TaMo2CN2 (P-6m2) was studied in r2SCAN, where its mean atomic volume equals 10 Å³ per atom.
Within r2SCAN, IrPdZn6 (Pmm2) is found to have a free-carrier plasma frequency of 5.64 eV, a root mean square (RMS) electron velocity on the Fermi surface of 7.49 ×10⁵ m/s, a ρ0 × λ of 12.3 ×10⁻¹⁶ Ω m², a plasma frequency along the direction where it is lowest of 3.89 eV, a largest principal plasma frequency of 7.27 eV and a product of bulk resistivity and mean free path (ρ0λ) along the optimal axis of 7.59 ×10⁻¹⁶ Ω m².
K3GdSb2O6 (P-3m1) was studied in r2SCAN, where its me* equals 0.82 mₑ.
Cs2ZnSn (Cmcm) was studied in HSE06, where its calculated band gap equals 1.1 eV.
Within r2SCAN, Sr5Si2N6 (C2/c) (for T = 300 K) is found to have a lattice thermal conductivity κL in the a direction of 1.9 W/(m K), a lattice thermal conductivity along the b axis of 1.5 W/(m K) and a lattice thermal conductivity along the c axis of 1.5 W/(m K).
Within HSE06, a Zn_Cd center (site 5 of 6) in Cd6Se5Te (Pm) (1 of 12 replaced) is found to have a calculated widest DOS gap near the Fermi level EF of 1.199 eV and a calculated HOMO-LUMO gap of 1.199 eV.
L10 PtHg was studied in r2SCANh, where its θD equals 186 K. In the lab, PtHg (tetragonal, P4/mmm) shows a Debye temperature of 206 K (199Hg Mössbauer recoil-free fraction).
A Tl_Cd center in a sheet of cadmium bromide (CdBr2) (1 of 12 replaced) was studied in r2SCAN+rVV10, where its substitution energy equals 1.6 eV.
Within r2SCAN, K2Ac2Ti3O10 (I4/mmm) is found to have a convex hull distance ΔE_hull of 0.0 meV/atom, an E_coh of 6.35 eV atom⁻¹, a volumetric mass density of 6.02 g cm⁻³ and a DFT+SOC formation energy of -3.330 eV atom⁻¹.
Within r2SCAN, Ti8ON7 (Fm-3m) is found to have an E_form of -2.0 eV atom⁻¹.
Within r2SCAN, double hexagonal close-packed praseodymium (remark: metallic, and in good metals electrons carry most of the heat) is found to have a bulk/shear modulus ratio of 1.97, a P-wave velocity VP of 2.88 km/s, a transverse sound velocity of 1.58 km/s, an average acoustic velocity of 1.76 km/s, a θD of 158 K and a lower limit of lattice thermal conductivity of 0.30 W/(m K). When it is measured, the longitudinal speed of sound is 2660 m/s (α-La type (dhcp)), the transverse speed of sound is 1410 m/s and the Debye temperature is 153 K (α, from elastic constants, value at 0 K).
Y2Co2In (Cmmm) was studied in r2SCAN, where its stiffness coefficient c11 equals 125 GPa, its stiffness coefficient c12 equals 51.2 GPa, its stiffness coefficient c13 equals 58.5 GPa, its stiffness coefficient c22 equals 116 GPa, its stiffness coefficient c23 equals 54.1 GPa and its stiffness coefficient c33 equals 111 GPa.
Within r2SCAN, Fe2WAl (P4/mmm) is found to have a maximum ρλ over the transport axes of 27.9 ×10⁻¹⁶ Ω m².
Within r2SCAN, Hg3Ge20Si3 (Pm-3n) is found to have a modulus of rigidity (G) of 48 GPa and a Young's modulus of 117 GPa.
Within PBEsol, LaPt5 (P6/mmm) is found to have a calculated band gap of 0.0 eV. Measurements on it find a band gap of 0 eV (CaCu5 type, a metal, no gap).
Within r2SCAN+D3(BJ), rock-salt calcium oxide (remark: without LO-TO splitting) is found to have a highest Γ-point phonon frequency of 293 cm-1. Experimentally, it has a highest zone-centre phonon of 311 cm⁻¹.
Within PBEsol, Ca2Mg2AgAu3Zn2 (C2) is found to have a mean atomic volume of 21 Å³ per atom.
Within r2SCAN, the (11-20) surface of SrTa2O6 (P-31m) (7.9 Å film) is found to have an E_surf of 1.1 J/m².
Within r2SCAN+rVV10, Ca2MgSbAs (Cmc21) is found to have a bulk modulus B0 of 44 GPa.
Within PET-OMAD-S (machine-learned potential), AgAu2Al (Cm) is found to have a softest optical mode frequency at q = 0 (negative if unstable) of 69.94 cm-1.
an In0.625Al0.25Ga0.125As0.3125P0.6875/AlGaAs (6.25% Al) heterostructure, (001) orientation, at the in-plane lattice constant of Al0.25Ga0.75As was studied in HSE06+SOC, where its conduction-band offset (Al0.0625Ga0.9375As minus In0.625Al0.25Ga0.125As0.3125P0.6875) equals -0.0533 eV, its valence-band offset (In0.625Al0.25Ga0.125As0.3125P0.6875 minus Al0.0625Ga0.9375As) equals -0.291 eV, its calculated energy gap of In0.625Al0.25Ga0.125As0.3125P0.6875 equals 1.71 eV and its calculated energy gap of Al0.0625Ga0.9375As equals 1.37 eV.
The (101) surface plane of SrPd2Ga2 (P4/nmm) was studied in r2SCAN, where its vacuum work function equals 2.9 eV.
Sr2Al2O5 (Immm) was studied in HSE06, where its calculated band gap equals 3.8 eV.
Fe2Pd9In (P4/mmm) was studied in r2SCAN, where its average Bader volume per Fe atom equals 10.8 Å3, its average Bader volume per Pd atom equals 15.9 Å3 and its average Bader volume per In atom equals 14.5 Å3.